Simulation summary

| Formula | Symmetry | Method | Atomic volume [Å³/atom] | experiment |
|---|---|---|---|---|
| BiIn2Mg2 | P-1 | r2SCAN+rVV10 | 25 | - |
| PdCoTi6 | I4/mmm | r2SCAN+rVV10 | 15 | - |
| Sb2S3 (antimony trisulfide) | P-3m1 | HSE06+D3 | 25 | Sb2S3 (Pnma): volume = 24.25 Å³/atom (diffraction) |
| NaSeO4 | P-1 | r2SCAN | 14 | - |
| ZnSiN2 (zinc silicon nitride) | I-42d | WC | 10 | - |
| Al2AgNi | Fm-3m | EAM (force field) | 16 | - |
| Zr6RuCl15 | Im-3m | r2SCAN+rVV10 | 25 | - |
| AlPtLi2 | F-43m | r2SCAN | 14 | volume = 13.47 Å³/atom (diffraction) |